Computed values

When a sheet of Sn3SSe5 (space group R3) (2 layers) is calculated with PBE+D3(BJ), the cleavage energy is 0.36 J/m². In experiments on BP (F-43m), the smallest direct gap is 4.25 eV (film, photo- and electroreflectance). When wurtzite boron phosphide (biaxially strained by +1% in the (0001) plane, cell otherwise fixed) is calculated with GW (G0W0@PBE), the computed smallest direct gap is 3.555 eV. Experimentally, CeO2 (Fm-3m) has a smallest direct gap of 3.37 eV (fluorite, powder, diffuse reflectance). We ran HSE06 on ceria (cerium dioxide) and found that its computed smallest direct gap is 3.652 eV. We ran r2SCAN on actinium bismuth telluride (AcBiTe) (space group I4/mmm, #139) and found that its volume is 35.7 Å³ per atom. When a 2D form of GeSSe is calculated with HSE03, the computed smallest direct gap is 1.250 eV. When calcium iridium nitride (Ca4IrN3) (space group P21/m, #11) is calculated with PBEsol, from the Fermi surface, the mean plasma frequency is 3.38 eV. We ran PBEsol, for the best-conducting or the mean polarisation on scandium ruthenium carbide (ScRu3C) (space group Pm-3m, #221) (wavelength: 450, thickness: 10) and found that its energy of the lowest plasmon for the best-conducting or the mean polarisation is 11.76 eV. We ran r2SCAN+rVV10 on KBaMg3As3 (space group Pmmn) and found that its density is 3.64 g/cm³, its energy above competing phases is 48 meV/atom and its cohesive energy is 3.22 eV/atom. When silver gold iodide (AgAuI2) (space group C2, #5) is calculated with LDA, the net moment is 0.00 μB per atom. When SbGa3P4 (space group I-42m) is calculated with PBEsol, the density is 4.252 g/cm³, the mean distance to the nearest neighbour is 2.389 Å, the lattice constant a is 5.632 Å, the lattice constant c is 11.20 Å and the mean distance from the Sb site to its 4 nearest neighbours is 2.676 Å. When uranium rhodium germanide (U3Rh4Ge4) (space group Immm, #71) is calculated with r2SCAN, the density is 11.78 g/cm³, the energy above competing phases is 1 meV/atom, the cohesive energy is 5.60 eV/atom and the states at Fermi level is 0.57 per eV per atom. Measurements on SiC (hexagonal α, P63mc) find a thermal conductivity of 490 W/(m K) (single crystal, in the basal plane, 298 K). When 15R-SiC (space group R3m) is calculated with PBEsol, the lowest optical phonon at the zone centre (negative if imaginary) is 161.4 cm⁻¹ and the lattice thermal conductivity across the c axis at 300 K is 417.4 W/(m K). We ran r2SCAN+rVV10 on barium aluminum telluride (BaAl2Te4) (space group I422, #97) and found that its density is 4.74 g/cm³, its energy above competing phases is 9 meV/atom and its cohesive energy is 3.87 eV/atom. We ran PBEsol on lithium borocarbide (LiBC) (space group P63/mmc, #194) (at p = 6 GPa) and found that its lowest optical phonon at the zone centre (negative if imaginary) is 195.6 cm⁻¹, its mean lattice thermal conductivity at 300 K is 97.81 W/(m K), its lattice thermal conductivity across the c axis at 300 K is 133.3 W/(m K) and its mean lattice thermal conductivity at 300 K with a single isotope of each element is 112.7 W/(m K). We ran r2SCAN+rVV10 on chromium tantalum chloride (CrTaCl7) (space group P42/mmc, #131) and found that its density is 3.29 g/cm³, its energy above competing phases is 95 meV/atom, its cohesive energy is 3.88 eV/atom and its states at Fermi level is 0.22 per eV per atom. In experiments on BN (F-43m), the volume is 5.91 Å³/atom (diffraction). We ran LDA on BN (space group P-6m2) and found that its volume is 8.6 Å³ per atom.